Simulation summary

With DFT (r2SCAN), we obtain for Li5OCl3 in Cmcm (without spin polarization) a bulk modulus of 41 GPa.

With DFT-PBEsol, we obtain for NbMo in Pm-3m a bulk modulus of 233 GPa.

Calculations on TaAlCSi in R3m with PET-OMat-S (machine-learned potential) yield a bulk modulus of 160 GPa.

With PET-OMAD-S (machine-learned potential), we obtain for B20 cobalt monosilicide (under 1.5 GPa) a bulk modulus of 233 GPa. Experimentally, CoSi (P213) at ambient pressure has a bulk modulus of 207 GPa.

Calculations on delafossite silver indium oxide in R-3m (-1% isotropic strain within the (0001) plane) with DFT-PBEsol yield a bulk modulus of 131 GPa.

Calculations on lanthanum monoiodide in P63/mmc with DFT (r2SCAN) yield a bulk modulus of 44 GPa.

With PET-OMAD-S (machine-learned potential), we obtain for marcasite FeS2 in Pnnm a bulk modulus of 163 GPa. Measurements on it find a bulk modulus of 146.5 GPa (powder, high-pressure X-ray diffraction).

Calculations on HfTa2C3 in I4/mmm with DFT (r2SCAN) yield a bulk modulus of 307 GPa.

Calculations on scandium(III) oxide in R-3 with rigid-ion Morse (force field) yield a bulk modulus of 165 GPa. Measurements on Sc2O3 (Ia-3) find a bulk modulus of 154 GPa.

With DFT-PBEsol, we obtain for In2AlN3 in P-3m1 a bulk modulus of 202 GPa.

Calculations on TaNbWC3 in I4mm with PET-OMAD-S (machine-learned potential) yield a bulk modulus of 311 GPa.

With PW91, we obtain for AlB2N3 in I-4m2 a bulk modulus of 292 GPa.

Calculations on zinc telluride (-0.5% isotropic strain within the (110) plane) with DFT-PBEsol yield a bulk modulus of 54 GPa. In the lab, unstrained ZnTe (F-43m) shows a bulk modulus of 51 GPa.

Calculations on B2 IrAl in Pm-3m with DFT-PBEsol yield a bulk modulus of 249 GPa.

Calculations on thallium bismuth sulfide in R-3m (under 4 GPa) with DFT-PBEsol yield a bulk modulus of 66 GPa. In experiments on TlBiS2 (R-3m) at ambient pressure, the bulk modulus is 37.6 GPa.

Calculations on ordered Hf0.25Zr0.75N in P-6m2 with DFT-PBEsol yield a bulk modulus of 268 GPa.

Calculations on GdCuSb2 in P4/nmm with DFT (r2SCAN) yield a bulk modulus of 74 GPa.

With r2SCAN+rVV10, we obtain for Cs2MgBe2Se4 in P42/mcm a bulk modulus of 35 GPa.

Calculations on BeCuS2 in P-4m2 with PET-OMat-S (machine-learned potential) yield a bulk modulus of 84 GPa.

Calculations on Mg2Ga2O5 in C2/m with DFT (r2SCAN) yield a bulk modulus of 171 GPa.

Calculations on BaEuO2 in R-3m with DFT (r2SCAN) yield a bulk modulus of 88 GPa.

Calculations on carobbiite (potassium fluoride) with DFT-PBEsol yield a bulk modulus of 34 GPa. Measurements on it find a bulk modulus of 31.6 GPa (NaCl structure, 298 K, from single-crystal elastic constants).

With DFT-PBEsol, we obtain for Heusler YPd2Sn a bulk modulus of 125 GPa.

With DFT-PBEsol, we obtain for zinc(II) selenide a bulk modulus of 66 GPa. In experiments on ZnSe (F-43m), the bulk modulus is 59.5 GPa (cubic, single crystal, 298 K, from single-crystal elastic constants at constant E).

Calculations on thorium nitride fluoride in R-3m with r2SCAN+rVV10 yield a bulk modulus of 154 GPa.

With MACE-MPA-0 (machine-learned potential), we obtain for PtPd3GeSi3 in Pm a bulk modulus of 144 GPa.

Calculations on WMoCr2Rh6 in P21/m with DFT (r2SCAN) yield a bulk modulus of 245 GPa.

With SevenNet-l3i5 (machine-learned potential), we obtain for ordered K0.25Rb0.75TaO3 in Cm a bulk modulus of 63 GPa.

Calculations on epsilon-zirconium dihydride with DFT (LDA) yield a bulk modulus of 147 GPa. Experimentally, ZrH2 (I4/mmm) has a bulk modulus of 119 GPa (body-centred tetragonal, powder, synchrotron X-ray diffraction in diamond anvil cell).

With DFT-PBEsol, we obtain for KSnSb in P63mc a bulk modulus of 23 GPa.

Calculations on NaCl-type sodium iodide (under 1.5 GPa) with DFT-PBEsol yield a bulk modulus of 25 GPa. When NaI (Fm-3m) at ambient pressure is measured, the bulk modulus is 15.1 GPa (piston volume).

With PET-OMAD-S (machine-learned potential), we obtain for MoVC2 in P-3m1 a bulk modulus of 318 GPa.